Computed values

r2SCAN+U predicts that Mg14ZnNiO16 (Pmmm) has an ω_max of 691 cm⁻¹, a highest zone-center longitudinal optical phonon frequency of 687 cm⁻¹, an average phonon frequency of 388 cm⁻¹, a first-moment Debye temperature of 745 K, a widest phononic band gap of 0 cm⁻¹ and a vibrational energy at 0 K of 72.2 meV per atom.
r2SCAN gives Sc2MgCo9 (R-3m) a magnetic moment per atom of 1.12 μB per atom.
r2SCAN + spin-orbit coupling gives BiIn2S4 (Imma) (remark: The undoped crystal's own electrons and holes change the coefficient by 10 μV/K or more up to 10²¹ per cm³ at 300 K, up to 10²¹ at 600 K and up to 10²¹ at 900 K, and the second set's often at heavier doping and lower temperature too. Those values, of which some even have their sign reversed, hang on the overlap, and on giving electrons and holes the same relaxation time. r2SCAN can close a real gap. HSE06 gives these bands no gap) a ratio of a-axis electrical conductivity to relaxation time at 300 K without doping of 140 ×10¹⁸ per Ω m s, a ratio of a-axis electrical conductivity to relaxation time at 600 K without doping of 140 ×10¹⁸ per Ω m s, a ratio of a-axis electrical conductivity to relaxation time at 900 K without doping of 140 ×10¹⁸ per Ω m s, a b-axis electrical conductivity per relaxation time σ/τ of the undoped material at 300 K of 240 ×10¹⁸ per Ω m s, a b-axis electrical conductivity per relaxation time σ/τ of the undoped material at 600 K of 240 ×10¹⁸ per Ω m s and a b-axis electrical conductivity per relaxation time σ/τ of the undoped material at 900 K of 240 ×10¹⁸ per Ω m s.
PBEsol predicts that MnPt3 (I4/mmm) has a resistivity ρ_a at T = 300 K of 16 μΩ·cm and a resistivity parallel to c at 300 K of 140 μΩ·cm.
r2SCAN+rVV10 gives a-Ge30Si17Te23S30 (remark: a learned potential made the glass) a density (d) of 3.804 g/cm^3, a Young's modulus E of 23.716 GPa, a mean coordination number of 2.947, a bond length averaged over all bonds of 2.427 Å and an energy of formation of -0.199 eV per atom.
r2SCAN gives Ni9N (P-31m) a magnetic moment per atom of 0.00 μB per atom.
revPBE0 predicts that PbSnO3 (C2/m) (-0.75% biaxial strain in the (001) plane) has a calculated band gap E_g of 3.77 eV. When unstrained PbSnO3 (Fd-3m) is measured, the band gap is 2.8 eV (powder, UV-vis diffuse reflectance).
r2SCAN predicts that La3WO6Cl3 (P63/m) has a K_0 of 98 GPa.
PET-OMat-S (machine-learned potential) predicts that Ta2Mo (Fmmm) has a heat of formation of -0.07 eV per atom.
r2SCAN predicts that LaMgAgZn (F-43m) has a reflectivity for light of wavelength 450 nm of 51 %, a reflectivity for light of wavelength 550 nm of 54 %, a reflectivity for light of wavelength 633 nm of 65 % and a reflectivity for light of wavelength 650 nm of 66 %.
r2SCAN gives CoIr3(0 0 1) surface (C2/m) (a half-occupied layer of Co termination above Ir) an isotropic part of the surface stress tensor (positive for tension) of 1.8 N/m.
r2SCAN+rVV10 predicts that Rb2Bi2USe6 (C2/m) has a rubidium electric field gradient (V_zz) of -4.14 ×10²¹ V/m², a rubidium electric field gradient (EFG) asymmetry parameter of 0.21, a magnitude of e²qQ/h at the Rb site of 13.4 MHz, a highest-frequency Rb NQR line of 6.73 MHz, a bismuth electric field gradient (V_zz) of -6.42 ×10²¹ V/m² and a bismuth electric field gradient (EFG) asymmetry parameter of 0.19.